How well do first-principles methods describe rock-salt KCl?

C44: measured: 6.2 GPa (rock-salt, single crystal, 293 K); 6.3 GPa (NaCl type, single crystal, 298 K); 6.29 GPa (single crystal, 300 K); 6.31 GPa (cubic, single crystal, 298 K) | calculated: RPBE 6.6 GPa; PBE+D3(BJ) 6.07 GPa; HSE06 hybrid DFT 6.8 GPa; PBE0 6.8 GPa; rev-vdW-DF2 6.3 GPa; WC 6.4 GPa; DFT (PBE) 6.6 GPa; BEEF-vdW 6.6 GPa; DFT (PBEsol) 6.38 GPa; MS2 6.7 GPa; vdW-DF2 6.4 GPa; PBEsol+SOC 6.41 GPa; DFT-LDA 6.37 GPa; r2SCAN meta-GGA 6.48 GPa
Density: measured: 1.987 g/cm³ (rock salt, single crystal, 298 K, X-ray density); 1.98 g/cm³ (cubic, 298 K); 1.984 g/cm³ (cubic, specific gravity) | calculated: DFT (PBEsol) 2.031 g/cm³; DFT (PBE) 1.905 g/cm³; HSE06 hybrid DFT 1.94 g/cm³; r2SCAN meta-GGA 1.99 g/cm³; r2SCAN0 1.99 g/cm³; r2SCAN+rVV10 2.04 g/cm³
Lattice thermal conductivity at 300 K: measured: 6.53 W/(m K) (thermal conductivity, 315 K) | calculated: r2SCAN+rVV10 6.9 W/(m K); Boltzmann equation in r2SCAN+rVV10 6.9 W/(m K)
Poisson's ratio: measured: 0.29 (rocksalt) | calculated: HSEsol 0.269; PET-OMat-S (machine-learned potential) 0.275; SevenNet-0+D3(BJ) (machine-learned potential) 0.27; DFT (PBE) 0.263; HSE06 hybrid DFT 0.263; DFT-LDA 0.292; r2SCANh 0.269; r2SCAN+D4 0.272; DFT (PBEsol) 0.273; PBE0 0.261; BLYP 0.251; r2SCAN meta-GGA 0.269; vdW-DF2 0.272; PET-OMAD-S (machine-learned potential) 0.268
Volume: measured: 31.15 Å³/atom (diffraction) | calculated: PBE+D3 32.45 Å³/atom; BLYP 33.83 Å³/atom; PBE0 31.86 Å³/atom; PET-MAD-S 1.6+D3(BJ) (machine-learned potential) 30.27 Å³/atom; PBEsol+D3(BJ) 28.45 Å³/atom; r2SCANh 31.12 Å³/atom; WC 30.73 Å³/atom; r2SCAN meta-GGA 31.09 Å³/atom; DFT (PBEsol) 30.47 Å³/atom; rev-vdW-DF2 30.68 Å³/atom; r2SCAN-L 30.46 Å³/atom; BEEF-vdW 33.33 Å³/atom; SevenNet-0+D3(BJ) (machine-learned potential) 30.78 Å³/atom; DFT-LDA 28.05 Å³/atom
Bulk modulus: measured: 17.4 GPa (NaCl structure, 298 K, adiabatic); 19.7 GPa (4.2 K) | calculated: B3LYP 16.6 GPa; DFT-LDA 24.47 GPa; PET-OMAD, Reuss's bound at 300 K, on a structure that the potential relaxed and DFT didn't 15.1 GPa; PBE+D3 15.45 GPa; HSE06 hybrid DFT 17.3 GPa; HSE06+D3 21.1 GPa; MS2 19 GPa; r2SCAN meta-GGA 19.1 GPa; vdW-DF3-opt2 20.5 GPa; DFT (PBE) 16.4 GPa; BLYP 14.9 GPa; optB86b-vdW 19.7 GPa; PBE0 17.1 GPa; revTPSS 15.9 GPa
Lattice constant a: measured: 6.3 Å (fcc); 6.29 Å (300 K); 6.283 Å (rock salt) | calculated: optB86b-vdW 6.25 Å; HSE06 hybrid DFT 6.344 Å; r2SCAN0 6.291 Å; RPBE 6.582 Å; r2SCAN-L 6.246 Å; r2SCAN meta-GGA 6.29 Å; r2SCAN+D3 6.238 Å; PBE0 6.34 Å; HSEsol 6.24 Å; r2SCAN+rVV10 6.234 Å; BLYP 6.469 Å; DFT (PBEsol) 6.247 Å; DFT-LDA 6.076 Å; DFT (PBE) 6.382 Å
Heat capacity at 300 K: measured: 50.887 J/(mol K) (heat capacity, 298.15 K, from polynomial fit to data); 51.5 J/(mol K) (heat capacity, 298.15 K) | calculated: DFT (PBEsol) 51.14 J/(K mol KCl); DFT (PBE) 51.52 J/(K mol KCl); PET-OMAD-S (machine-learned potential) 51.5 J/(K mol KCl); DFT-LDA 50.18 J/(K mol KCl)
Young's modulus: measured: 24.1 GPa; 25 GPa (cubic, 293 K, polycrystalline average calculated from single-crystal elastic data) | calculated: revPBE+D3 23.3 GPa; r2SCAN+D4 27.2 GPa; DFT (PBEsol) 25.49 GPa; PBE0 24.6 GPa; WC 24.32 GPa; DFT (PBE) 23.4 GPa; MS2 26.3 GPa; SevenNet-0+D3(BJ) (machine-learned potential) 29.32 GPa; r2SCAN meta-GGA 26.42 GPa; r2SCAN0 26.6 GPa; HSE06 hybrid DFT 24.6 GPa; BLYP 22.3 GPa; DFT-LDA 30.48 GPa; r2SCAN+D3(BJ) 28.55 GPa
LO phonon: measured: 214 cm⁻¹ (infrared reflectivity oscillator fit); 205 cm⁻¹; 211 cm⁻¹ | calculated: r2SCAN+rVV10 216 cm⁻¹; HSE06 hybrid DFT 203 cm⁻¹; DFT (PBE) 197 cm⁻¹; BLYP 190 cm⁻¹; DFT (PBEsol) 205 cm⁻¹; PBE+D3 210 cm⁻¹; B3LYP 199 cm⁻¹; PBE0 203 cm⁻¹; revPBE+D3 207 cm⁻¹; r2SCAN+D3 217 cm⁻¹; r2SCAN meta-GGA 211 cm⁻¹; DFT-LDA 222 cm⁻¹; HSEsol 210 cm⁻¹; revPBE 184 cm⁻¹